Simulation summary

At the r2SCAN meta-GGA level, Cu$_{3}$As (I$\bar{4}$3d) shows an EFG tensor eigenvalue V$_{zz}$ for Cu of 1.76 ×10²¹ V/m², an EFG asymmetry parameter η at the Cu site of 0.64, an absolute value of the nuclear quadrupole coupling constant of copper of 9.36 MHz, a highest-frequency Cu NQR line of 4.99 MHz, an EFG tensor eigenvalue V$_{zz}$ for As of 5.25 ×10²¹ V/m² and an EFG asymmetry parameter η at the As site of 0.00.
At the r2SCAN meta-GGA level, Sc$_{3}$Ag$_{4}$Ge$_{2}$Si$_{2}$ (Immm) shows a (ρλ)_max (worst transport axis) of 69.2 ×10⁻¹⁶ Ω m².
According to DFT (PBEsol), Sr3V2O8 (R-3m) (-1.5% biaxial strain in the (0001) plane) has a ΔE vs. the undeformed cell of 2.958 meV/atom and an average in-plane stress (σ$_{xx}$ + σ$_{yy}$)/2 (tensile > 0) of -2.089 GPa.
At the r2SCAN meta-GGA level, orthorhombic ZnGeN2 (Pna21) shows a band-gap shift per unit pressure of 32.6 meV/GPa, a calculated V(dE_g/dV) of -6.06 eV, a calculated direct band gap deformation potential ∂E$_{g}$,dir/∂ln V of -6.06 eV and a hydrostatic bulk modulus of 186 GPa.
According to r2SCAN meta-GGA, Ba$_{3}$Pd$_{4}$Sn$_{4}$ (Immm) has a total DOS at the Fermi energy calculated with SOC of 0.59 per eV per atom.
At the HSE06 hybrid DFT level, Ba2CaCuV2F14 (C2/c) shows a maximum absolute site-projected moment within V spheres of 1.51 μ_B and a maximum absolute site-projected moment within Cu spheres of 0.82 μ_B.
According to r2SCAN meta-GGA, Mg4MnB10 (P6/mmm) has an intraband plasma frequency of 4.95 eV, a √⟨v_F²⟩ of 5.66 ×10⁵ m/s, a product of resistivity and mean free path of 13.5 ×10⁻¹⁶ Ω m², a minimum plasma frequency of 2.00 eV, a maximum Drude plasma frequency of 5.89 eV and a ρ × λ (best axis) of 9.57 ×10⁻¹⁶ Ω m².
According to HSE06+SOC, Pd$_{3}$Ga$_{7}$ (Im$\bar{3}$m) has a n$_{i}$(300 K) of 2.7e+21 per cm³, a n$_{i}$(600 K) of 2.7e+21 per cm³ and a n$_{i}$(900 K) of 2.7e+21 per cm³.
At the r2SCAN meta-GGA level, the (0001) surface of WN2 (P-6m2) shows a workfunction of 6.7 eV.
According to r2SCAN meta-GGA, BiCuO2 (Immm) has a Fröhlich coupling constant α for electrons of 1.33, an electron polaron stabilization energy of 50 meV, an electron polaron mass of 0.49 m0, a dimensionless Fröhlich hole–phonon coupling constant of 2.87, an E$_{bind}$ of the hole polaron of 108 meV and a mean polar LO phonon energy of 37 meV.
At the r2SCAN+rVV10 shifted to the HSE06 gap level, Tl$_{3}$Sm$_{2}$TbS$_{6}$ (C2/m) (remark: 4f levels left out) shows a calculated absorption onset relative to the band gap of 0.84 eV, an optical absorption edge at 10 μm⁻¹ (direct transitions only) of 3.72 eV, a direct absorption coefficient at 589 nm of 0.00 per μm and a η$_{max}$ of an ideal 0.5 μm thick solar cell (direct transitions only) of 2.7 %.
At the r2SCAN meta-GGA level, the (10$\bar{1}$0) facet of LuCuO$_{2}$ (P6$_{3}$/mmc) (top layer CuO$_{2}$, then 2 Lu, from the bulk band edges) shows a surface ionization energy of 5.2 eV.
At the HSE06 hybrid DFT level, RbAg$_{2}$Zn$_{2}$Br$_{7}$ (R32) shows a calculated VBM–CBM gap of 4.0 eV.
At the r2SCAN+rVV10 level, bilayer TaMnTe3 (remark: this method failed a lab check: work of separation) shows a W$_{sep}$ of 0.326 J m⁻².
According to r2SCAN+U, MgCoSnF$_{6}$ (P312) has an occupation n_3d per Co atom of 7.1, a barycentre of the filled part of the Co 3d band referenced to the valence band edge E$_{v}$ of -2.59 eV, an occupation n_5s per Sn atom of 1.9, a barycentre of the filled part of the Sn 5s band referenced to the valence band edge E$_{v}$ of -3.26 eV, an occupation n_5p per Sn atom of 0.6 and a barycentre of the filled part of the Sn 5p band referenced to the valence band edge E$_{v}$ of -5.00 eV.
At the r2SCAN+rVV10 shifted to the HSE06 gap level, K$_{4}$Ac$_{3}$NpS$_{8}$ (R$\bar{3}$m) shows a calculated absorption onset relative to the band gap of 0.11 eV, an optical absorption edge at 10 μm⁻¹ (direct transitions only) of 4.41 eV, a direct absorption coefficient at 589 nm of 0.00 per μm and a η$_{max}$ of an ideal 0.5 μm thick solar cell (direct transitions only) of 14.5 %.
At the r2SCAN meta-GGA level, Ba3Er2Cu2PtO10 (C2/m) (at 600 K) shows a force from third-order IFCs as % of that from second-order IFCs at classical thermal displacements of 22, a percentage of the inverse lifetime of heat-carrying phonons due to four-phonon collisions of 11 and an off-diagonal contribution to lattice thermal conductivity in percent of 22.
According to r2SCAN0, cubic FeS$_{2}$ (with r2SCAN cell and atomic positions) has a calculated VBM–CBM gap of 3.3 eV.
At the r2SCAN meta-GGA level, LaTaRu$_{2}$ (P4/mmm) shows a La-5d N(E$_{F}$) per eV per La atom of 0.83, a La-4f N(E$_{F}$) per eV per La atom of 0.15, a Ta-5d N(E$_{F}$) per eV per Ta atom of 0.60 and a Ru-4d N(E$_{F}$) per eV per Ru atom of 0.54.
According to r2SCAN meta-GGA, Zr$_{4}$PdSn (P4/mcc) has an elastic modulus c$_{11}$ of 165 GPa, an elastic modulus c$_{12}$ of 113 GPa, an elastic modulus c$_{13}$ of 74.4 GPa, an elastic modulus c$_{33}$ of 206 GPa, an elastic modulus c$_{44}$ of 49.0 GPa and an elastic modulus c$_{66}$ of 15.9 GPa.
According to isotropic Eliashberg theory in r2SCAN, rock-salt ScS has a r2SCAN superconducting transition temperature from isotropic Eliashberg theory of 8.5 K. In experiments on it, the superconducting temperature is 4.8 K (by specific heat, on a polycrystal).
At the r2SCAN+U level, KV(CO$_{3}$)(PO$_{4}$) (P2$_{1}$) shows an E_above_hull of 41 meV/atom and a calculated density of 2.82 g/cm^3.
At the r2SCAN meta-GGA level, BaEu5Ca2Mg4 (I4/mmm) shows a magnetization M of 3.3 μB/atom.
At the DFT (PBEsol) level, InAl2NSb2 (Cm) shows a lowest zone-center optical phonon frequency (negative if imaginary) of 16.90 cm-1.
At the PET-OMat-S (machine-learned potential) level, ZrTaNi$_{4}$Si$_{4}$ (Cmmm) shows a S-wave velocity of the polycrystalline material of 2.985 km s⁻¹ and a Debye temperature Θ$_{D}$ from the average sound velocity of 420.7 K.
At the r2SCAN+rVV10 level, SrYAgTe$_{2}$S (Cmcm) (evaluated at temperature T = 600 K) shows an intragrain lattice thermal conductivity along a for a grain size of 100 nm of 0.95 W/mK, a κ$_{L}$ along b in a single 100 nm grain of 0.59 W/mK and a c-axis lattice thermal conductivity of a single 100 nm grain of 0.69 W/mK.
According to r2SCAN meta-GGA, Fr3LaSb2O6 (P-3m1) has an EFG tensor eigenvalue V$_{zz}$ for La of 2.99 ×10²¹ V/m², an EFG asymmetry parameter η at the La site of 0.00, an absolute value of the nuclear quadrupole coupling constant of lanthanum of 14.9 MHz, a highest-frequency La NQR line of 3.19 MHz, an EFG tensor eigenvalue V$_{zz}$ for Sb of -28.6 ×10²¹ V/m² and an EFG asymmetry parameter η at the Sb site of 0.00.
At the r2SCAN meta-GGA level, ordered Hf$_{0.5}$Zr$_{0.125}$Ti$_{0.375}$ (Pmm2) shows an electronic density of states at the Fermi level N(E$_{F}$) of 0.94 per eV per atom.
According to r2SCAN meta-GGA, La2ScPt3Sn4 (P-4m2) has an ε′(633 nm) of 2.5 and an optical dielectric constant (imaginary part, 633 nm) of 16.
According to SCAN, ordered Sn$_{0.5}$Ge$_{2}$Si$_{0.5}$N$_{4}$ (I$\bar{4}$) has a calculated direct band gap of 2.143 eV.
At the r2SCAN shifted to the HSE06 gap level, Ag$_{2}$Ta$_{2}$O$_{3}$F$_{6}$ (P2$_{1}$2$_{1}$2$_{1}$) shows a refractive index at 589 nm for light polarized along a of 1.82, a refractive index n along [010] at λ = 589 nm of 1.80 and a refractive index along the c axis at 589 nm of 1.80.
According to r2SCAN meta-GGA, Bi$_{3}$RuO$_{7}$ (C222$_{1}$) has a first-neighbor distance r(Ru–O) of 1.92 Å and a first-neighbor distance r(Bi–O) of 2.26 Å.